Simulation summary

Q: What does BLYP give for tetragonal AgBr (silver bromide) (P42/mnm) (remark: doubtful)?
A: The mean electronic relative permittivity is 4.039 and the long-wavelength refractive index (mean over directions) is 2.010.
In the lab, AgBr (Fm-3m) shows an electronic permittivity of 4.62 (298 K) and a refractive index of 2.253 (at 589.3 nm).

Q: What does r2SCAN+D3(BJ)-ATM give for tetragonal Cs5CuO2Te (P4/mmm) (at 0.5 GPa) (remark: doubtful)?
A: The mean electronic relative permittivity is 3.565 and the long-wavelength refractive index (mean over directions) is 1.888.

Task: estimate the AM05 result for MgAl2GeO6 (R3).
Answer: mean electronic relative permittivity 3.426, long-wavelength refractive index (mean over directions) 1.851 and birefringence (extraordinary less ordinary index) -0.022

Task: estimate the GGA-PBEsol result for zinc-blende CdS (+0.8% uniaxial strain along [111]) (remark: doubtful).
Answer: mean electronic relative permittivity 6.436 and long-wavelength refractive index (mean over directions) 2.537
Experiment gives unstrained CdS (hawleyite, F-43m) a refractive index of 2.5 (at 589 nm). Experiment gives unstrained CdS (zincblende, F-43m) an electronic permittivity of 5.27.

Task: estimate the GGA-PBEsol result for tetragonal Rb2Ba2AsSb (P4mm) (remark: doubtful).
Answer: mean electronic relative permittivity 6.870 and long-wavelength refractive index (mean over directions) 2.621

Q: What does GGA-PBEsol give for rock-salt CaO (Fm-3m)?
A: The mean electronic relative permittivity is 3.852, the long-wavelength refractive index (mean over directions) is 1.963 and the birefringence (extraordinary less ordinary index) is 0.000.
When CaO (Fm-3m) is measured, the electronic permittivity is 3.27 and the refractive index is 1.83 (at 589.3 nm, 293 K).

Task: estimate the GGA-PBEsol result for tetragonal LuInN2 (lutetium indium nitride) (I41/amd) (remark: doubtful).
Answer: mean electronic relative permittivity 9.528 and long-wavelength refractive index (mean over directions) 3.087

Task: estimate the AK13 result for Cs2Rb4OTe2 (C2/m).
Answer: mean electronic relative permittivity 3.233 and long-wavelength refractive index (mean over directions) 1.798

Task: estimate the r²SCAN result for orthorhombic K2Au2Se3S (Amm2).
Answer: mean electronic relative permittivity 6.849 and long-wavelength refractive index (mean over directions) 2.617

Q: What does DFT-LDA give for CaHfSi2O7 (C2)?
A: The mean electronic relative permittivity is 3.316 and the long-wavelength refractive index (mean over directions) is 1.821.

Task: estimate the r2SCAN+D3(BJ)-ATM result for Cs3Rb3H3BrCl2 (Cm).
Answer: mean electronic relative permittivity 2.542 and long-wavelength refractive index (mean over directions) 1.594

Q: What does SOGGA give for rhombohedral MgCdO2 (magnesium cadmium oxide) (R3m) (at 8 GPa) (remark: doubtful)?
A: The mean electronic relative permittivity is 4.947 and the long-wavelength refractive index (mean over directions) is 2.224.

Task: estimate the GGA-PBEsol result for cubic Cs2LuAgBr6 (cesium lutetium silver bromide) (Fm-3m).
Answer: mean electronic relative permittivity 3.819, long-wavelength refractive index (mean over directions) 1.954 and birefringence (extraordinary less ordinary index) 0.000

Q: What does GGA-PBEsol give for cubic Ba3RaF8 (barium radium fluoride) (Pm-3m)?
A: The mean electronic relative permittivity is 2.426, the long-wavelength refractive index (mean over directions) is 1.558 and the birefringence (extraordinary less ordinary index) is 0.000.

Task: estimate the r2SCAN+D3(BJ)-ATM result for tetragonal RbCsAu4P2 (rubidium cesium gold phosphide) (I-4m2) (remark: doubtful).
Answer: mean electronic relative permittivity 8.598 and long-wavelength refractive index (mean over directions) 2.932

Q: What does GGA-PBEsol give for orthorhombic MgCdZn2Te4 (magnesium cadmium zinc telluride) (Amm2) (remark: doubtful)?
A: The mean electronic relative permittivity is 8.086 and the long-wavelength refractive index (mean over directions) is 2.844.

Task: estimate the GGA-PBEsol result for rhombohedral NaLa2NbO6 (sodium lanthanum niobium oxide) (R3).
Answer: mean electronic relative permittivity 4.602, long-wavelength refractive index (mean over directions) 2.145 and birefringence (extraordinary less ordinary index) -0.061

Q: What does GGA-PBEsol give for CsLiTeBr4Cl2 (C2)?
A: The mean electronic relative permittivity is 3.478 and the long-wavelength refractive index (mean over directions) is 1.865.

Task: estimate the r²SCAN result for monoclinic Y4Te3SeF4 (Cm) (remark: doubtful).
Answer: mean electronic relative permittivity 6.157 and long-wavelength refractive index (mean over directions) 2.481

Task: estimate the GGA-PBEsol result for orthorhombic Sc2S2Te (Immm) (+4.5% biaxial strain in the (100) plane, other dimensions held) (remark: doubtful).
Answer: mean electronic relative permittivity 10.05 and long-wavelength refractive index (mean over directions) 3.170

Task: estimate the GGA-PBEsol result for Sr2ZnCdC4N8 (Amm2).
Answer: mean electronic relative permittivity 3.610 and long-wavelength refractive index (mean over directions) 1.900

Task: estimate the r²SCAN result for rhombohedral CsScC2S6 (R-3).
Answer: mean electronic relative permittivity 4.697 and long-wavelength refractive index (mean over directions) 2.167

Q: What does r²SCAN give for triclinic NaAlSnTe3Se (P1)?
A: The mean electronic relative permittivity is 6.157 and the long-wavelength refractive index (mean over directions) is 2.481.

Q: What does GGA-PBEsol give for trigonal LuGa3Al2P6 (lutetium gallium aluminum phosphide) (P3m1)?
A: The mean electronic relative permittivity is 9.695 and the long-wavelength refractive index (mean over directions) is 3.114.

Task: estimate the r2SCAN+D3(BJ)-ATM result for SrInAlTe4 (P4/nbm).
Answer: mean electronic relative permittivity 7.392 and long-wavelength refractive index (mean over directions) 2.719

Task: estimate the r²SCAN result for monoclinic BAl4Sb5 (Cm) (remark: doubtful).
Answer: mean electronic relative permittivity 11.37 and long-wavelength refractive index (mean over directions) 3.372

Q: What does GGA-PBEsol give for trigonal Cd6Te5Se (P31m) (remark: doubtful)?
A: The mean electronic relative permittivity is 8.627, the mean lattice thermal conductivity at 300 K is 4.088 W/(m K), the lattice thermal conductivity across the c axis at 300 K is 3.980 W/(m K), the lattice thermal conductivity along the c axis at 300 K is 4.303 W/(m K), the mean lattice thermal conductivity at 300 K with a single isotope of each element is 4.127 W/(m K) and the long-wavelength refractive index (mean over directions) is 2.937.

Q: What does r2SCAN+D3(BJ)-ATM give for monoclinic ScSb2Se2S2Br (C2/m)?
A: The mean electronic relative permittivity is 8.548 and the long-wavelength refractive index (mean over directions) is 2.924.

Q: What does GGA-PBEsol give for orthorhombic Ag2Sc4BiAsSe4 (C222) (remark: doubtful)?
A: The mean electronic relative permittivity is 8.581 and the long-wavelength refractive index (mean over directions) is 2.929.

Q: What does PBEsol+D3(BJ) give for GaAl2N3 (Imm2)?
A: The mean electronic relative permittivity is 4.974 and the long-wavelength refractive index (mean over directions) is 2.230.
Experimentally, GaAl2N3 (alloy, P63mc) has a refractive index of 2.211 (film, along c, prism coupling at 632.8 nm).

Q: What does r²SCAN give for Mg2Si2P2SbAs (P1) (remark: doubtful)?
A: The mean electronic relative permittivity is 9.022 and the long-wavelength refractive index (mean over directions) is 3.004.

Task: estimate the GGA-PBEsol result for hexagonal Cs3BO3 (P63/m) (remark: doubtful).
Answer: mean electronic relative permittivity 2.587 and long-wavelength refractive index (mean over directions) 1.608